First-principles data

| crystal | space group | case | functional | remark | result | expt. |
|---|---|---|---|---|---|---|
| rhombohedral Ba2N | R-3m, #166 | +6.75% [11-20]/[0001] shear strain | PET-MAD-S 1.6 (machine-learned potential) | - | strain-induced change in total energy 1.542 meV atom⁻¹; tangential stress 0.215 GPa | - |
| Ni2PtCl6 | P-3m1 | - | r2SCAN | the magnetic order is undecided | net spin moment 0.0 Bohr magnetons per atom | - |
| antifluorite K2Se | Fm-3m | - | PBEsol | - | cell volume per atom 37 Å³/atom | volume 37.69 Å³/atom (diffraction) |
| trigonal AlInAsP | P3m1, #156 | - | GLLB-SC | - | calculated bandgap 2.2 eV | - |